Simulation summary

Calculations on monticellite (calcium magnesium orthosilicate) in Pnma with DFT (r2SCAN) yield an average volume per atom of 12.1 Å3/atom. When it is measured, the volume is 12.24 Å³/atom (diffraction).
With DFT (r2SCAN), we obtain for KGdS<sub>2</sub> in R-3m a volumetric mass density of 4.08 g cm⁻³, an energy above the convex hull of competing phases of -201 meV/atom and an atomisation energy per atom of 4.84 eV atom⁻¹.
With GW (G₀W₀@r2SCAN), we obtain for RbSb in P3<sub>1</sub>21 (start: r²SCAN) a theoretical bandgap of 1.74 eV. In experiments on RbSb (phase not stated), the band gap is 0.88 eV.
Calculations on Mo<sub>2</sub>TeBr<sub>5</sub> in C2/m (spin-restricted) with r2SCAN+D4 yield a formation energy of -0.50 eV atom⁻¹.
Calculations on AlGaB<sub>2</sub>N<sub>4</sub> in Amm2 (-2% axial strain in the [001] direction) with DFT-PBEsol yield a static dielectric constant ε<sub>0</sub> of 10.5.
Calculations on MgZnO<sub>2</sub> in P-6m2 (+1% axial strain in the [1-100] direction) with rigid-ion Morse (force field) (remark: without LO-TO splitting) yield a maximum zone-center phonon frequency (no LO-TO splitting) of 632 cm^-1.
With HSE06@PBE, we obtain for Föppl-structure dilithium peroxide (biaxially strained by +3% in the (11-20) plane, cell otherwise fixed) a theoretical direct band gap of 4.256 eV. Experimentally, unstrained LiO (P63/mmc) has an optical gap of 3.0 eV (powder, 295 K, UV/Vis diffuse reflectance).
With DFT (r2SCAN), we obtain for YRh<sub>2</sub>B<sub>6</sub> in Immm a net magnetization of 0.00 μB per atom.
With r2SCAN, of the electrons alone, at long wavelengths, we obtain for LuAgTe<sub>2</sub> in P-42<sub>1</sub>m a refractive index anisotropy (Δn) of 0.131 and a n of 3.159.
With DFT (LDA), we obtain for RbO<sub>3</sub>F in R3m (remark: doubtful: it includes the strain energy of another functional's geometry) a formation energy of -0.51 eV atom⁻¹.
With r2SCAN+rVV10, we obtain for K<sub>2</sub>PdH<sub>8</sub>F<sub>12</sub> in P-1 a formation energy of -1.91 eV atom⁻¹.
Calculations on N2SeS2O2 in P21 with r2SCAN+D4 yield a volumetric mass density of 2.74 g cm⁻³ and an energy above the convex hull of competing phases of 425 meV/atom.
With DFT (r2SCAN), we obtain for CrTaN<sub>2</sub> in P6<sub>3</sub>/mmc a volumetric mass density of 11.05 g cm⁻³, an atomisation energy per atom of 6.33 eV atom⁻¹ and an electronic density of states at the Fermi level N(E<sub>F</sub>) of 0.061 per eV per atom.
With r2SCAN+rVV10, we obtain for half-Heusler TiPtSn in F-43m a formation energy of -0.94 eV atom⁻¹.
Calculations on InBPSb in R3m (biaxially strained by +3% in the (0001) plane, cell otherwise fixed) with vdW-DF-C09 (remark: doubtful) yield an average electron effective mass of 0.09 m_0.
Calculations on Sr<sub>2</sub>CP<sub>2</sub>Cl<sub>2</sub> in C2/m with DFT-PBE (remark: doubtful) yield an average electron effective mass of 3.75 m_0.
With AFQMC on cohesion (against r2SCAN), we obtain for antifluorite dirubidium oxide a cohesive energy correction ΔE<sub>coh</sub> from AFQMC of 0.04 eV atom⁻¹.
Calculations on LiBePS<sub>4</sub> in I-4 with PET-OMat-S (machine-learned potential) (remark: without LO-TO splitting) yield a maximum zone-center phonon frequency (no LO-TO splitting) of 555 cm^-1.
Calculations on tantalum metal (Ta) in Im-3m with DFT-PBEsol yield an average volume per atom of 17.6 Å3/atom. In the lab, it shows a volume of 18.01 Å³/atom (diffraction).
Calculations on AlB2-type NbB2 in P6/mmm (at 6 GPa) with DFT (r2SCAN) yield a density of states within about 0.2 eV of the Fermi energy of 0.326 states/eV per atom, a mean Fermi velocity ⟨v<sub>F</sub>⟩ of 8.621 10⁵ m/s, a directionally averaged bare plasma frequency of 8.756 eV, a bare in-plane plasma frequency ω<sub>p</sub>,ab of 8.599 eV, a c-axis Drude plasma frequency of 9.062 eV and a mean ρ<sub>0</sub> × λ over crystal directions of 5.986 10⁻¹⁶ Ω m².
With hybrid DFT (HSE06), we obtain for LiCrSe in P4/nmm a theoretical direct gap E<sub>g</sub>^dir of 0.89 eV.
Calculations on Rb<sub>3</sub>CuO<sub>2</sub> in P4<sub>2</sub>/mnm with hybrid DFT (HSE06) yield a theoretical direct gap E<sub>g</sub>^dir of 3.05 eV.
With DFT-PBEsol, we obtain for calcia (CaO) (external pressure of 12 GPa) a harmonic average of the effective mass of holes over crystal directions of 0.796 m_0, a Voigt–Reuss–Hill shear modulus of 96.18 GPa, an E<sub>Hill</sub> of 241.9 GPa, an elastic modulus C<sub>11</sub> of 343.8 GPa and an elastic modulus C<sub>12</sub> of 77.70 GPa. In the lab, CaO (Fm-3m) at ambient pressure shows a Young's modulus of 200 GPa (ceramic) and a C12 of 60 GPa. In the lab, CaO (NaCl type, Fm-3m) at ambient pressure shows a C11 of 223 GPa (single crystal, 298 K, adiabatic). In the lab, CaO (rock salt, Fm-3m) at ambient pressure shows a shear modulus of 74 GPa (273 K, Hill average of single-crystal constants, ultrasonic pulse).
Calculations on BiSbAsF<sub>9</sub> in C2 with r2SCAN, at 0 K, by one route yield a spontaneous polarisation of 39.9 μC/cm2.
With DFT-PBEsol, we obtain for rock-salt InP in Fm-3m an average volume per atom of 20.3 Å3/atom. As measured, InP (F-43m) has a volume of 25.41 Å³/atom (diffraction).
With DFT (r2SCAN), we obtain for SrCrTeO<sub>6</sub> in P312 a volumetric mass density of 4.93 g cm⁻³, an energy above the convex hull of competing phases of 13 meV/atom and an atomisation energy per atom of 4.79 eV atom⁻¹.
Calculations on ScTiN2 in R-3m with DFT (r2SCAN) yield an average volume per atom of 10.3 Å3/atom.
Calculations on Hg<sub>3</sub>SO<sub>4</sub> in P2<sub>1</sub>/m with r2SCAN+rVV10 yield an average volume per atom of 18.5 Å3/atom.
Calculations on 1T-platinum(IV) sulfide with r2SCAN+rVV10 yield a volumetric mass density of 7.68 g cm⁻³, an energy above the convex hull of competing phases of -99 meV/atom and an atomisation energy per atom of 4.54 eV atom⁻¹. Experimentally, it has a density of 7.7 g/cm³ (CdI2 type, single crystal, slightly Pt-deficient, hydrostatic weighing) and a cohesive energy of 4.25 eV per atom (heats of formation).
Calculations on dirubidium pentafluoroaluminate (Rb<sub>2</sub>AlF<sub>5</sub>) in P4/mmm with DFT (r2SCAN) yield an ε<sub>p</sub> of occupied Rb states of -6.85 eV.
With mBJ, we obtain for ZrSiC<sub>2</sub> in R3m (+2.25% strain along [0001], no Poisson relaxation) a harmonic average of the effective mass of holes over crystal directions of 0.738 m_0.
With PBEsol+DMFT at 600 K, we obtain for LuMn<sub>2</sub>O<sub>5</sub> in Pbam a spectral weight on magnetic ions normalised to the total at the poorer edge of the DMFT energy gap, assigned 0 if there is no gap or a broad band sets it of 33 % and a mean long-time local moment on manganese in dynamical mean-field theory of 3.4 Bohr magnetons.